DFT results

formula	symmetry	case	method	remark	result	experimental value
tetragonal HfVPd2Si4	P4/mmm, tetragonal	-	PET-MAD-S 1.6 (machine-learned potential)	without LO-TO splitting	top zone-centre optical mode 318 1/cm	-
zircon-type ytterbium vanadate	-	at 300 K	r2SCAN meta-GGA	-	frequency ω at which the normalized cumulative κL reaches 50% 65 1/cm; frequency ω at which the normalized cumulative κL reaches 90% 230 1/cm	-
CdGeAsP	I212121	-	r2SCAN meta-GGA	-	As-site Vzz -17.3 ×10²¹ V/m²; EFG asymmetry parameter η at the As site 0.77; magnitude of the As quadrupole coupling constant 130 MHz; As NQR frequency ν_NQR (highest line) 71.4 MHz; P-site Vzz -7.28 ×10²¹ V/m²; EFG asymmetry parameter η at the P site 0.75	-
SrAu2Bi3	C2/m	-	r2SCAN+rVV10	-	D(EF) 0.57 per eV per atom	-
TlCd2PaO6	R3	-	r2SCAN shifted to the HSE06 gap	-	zero-frequency electronic refractive index 2.13; ε_inf 4.56; refractive index at 589 nm 2.20; long-wavelength Δn 0.035; Δn at 589 nm 0.038; constringence 22	-
zinc-blende indium(III) antimonide	-	-	r2SCANh	-	effective isotropic shear modulus μ 23.9 GPa; orientation-averaged Young's modulus 61.1 GPa; polycrystalline Poisson's ratio ν 0.276; C11 66.9 GPa; C12 34.8 GPa; C13 34.8 GPa	shear modulus = 22.1 GPa (isotropic average of measured elastic constants), Young's modulus = 61.9 GPa (zincblende, isotropic polycrystal average), Poisson's ratio = 0.298 (isotropic average of measured elastic constants), C11 = 69.2 GPa, C12 = 36.7 GPa (zincblende, 298 K)
monoclinic CdHg2TeSSe	P21, monoclinic	-	r2SCAN meta-GGA	-	lowest q = 0 optical phonon frequency ν_opt (minus sign if imaginary) 20.16 1/cm	-
tetragonal Na2WF6	P42/mnm, tetragonal	-	r2SCAN+U	-	site-projected magnetic moment of W 0.93 Bohr magnetons	-
rhombohedral Sr2RhPdAl6	R-3m, rhombohedral	-	r2SCAN meta-GGA	-	⟨ε2^inter⟩ (800–2500 nm) 31	-
rhombohedral In7P2As2Sb3	R3m, rhombohedral	-	DFT (PBEsol)	-	lowest q = 0 optical phonon frequency ν_opt (minus sign if imaginary) 21.57 1/cm	-
tetragonal SrRuIrSi2	I-4m2, tetragonal	(100) face, 6.2 Å film	HSE06 hybrid DFT	-	theoretical Eg 0.00 eV	-
Sr2NiBiN	P4/mmm	-	HSE06 hybrid DFT	-	theoretical electronic band gap Eg with SOC included 0.00 eV	-
tetragonal SrZn3Al	I4mm, tetragonal	-	r2SCAN meta-GGA	-	ρλ figure of merit along the worst transport axis 12.7 ×10⁻¹⁶ Ω m²	-
monoclinic SrTi(PO4)2	C2/m, monoclinic	-	r2SCAN meta-GGA	-	Sr-site Vzz -6.32 ×10²¹ V/m²; EFG asymmetry parameter η at the Sr site 0.46; magnitude of the Sr quadrupole coupling constant 46.6 MHz; Sr NQR frequency ν_NQR (highest line) 7.64 MHz; Ti-site Vzz -4.92 ×10²¹ V/m²; EFG asymmetry parameter η at the Ti site 0.06	-
trigonal CaEuCu2Sb2	P-3m1, trigonal	-	r2SCAN meta-GGA	-	bare Drude plasma energy 1.35 eV; lowest unscreened intraband plasma energy over electric-field directions 0.65 eV; lowest plasmon energy 12.89 eV; fraction of incident sunlight absorbed by an opaque specimen 58 %; luminous transmittance of a 10 nm thick film 18 %; width of the hyperbolic region 0.00 eV	-
NaVSi2O6 pyroxene	-	(100) face, terminated by a half layer of NaV over O, from the bulk band edges	r2SCAN+U	-	surface ionization energy 3.51 eV	-